Table 1. Electron affinity of some elements
Element	EA (eV)
uranium (U)	0.31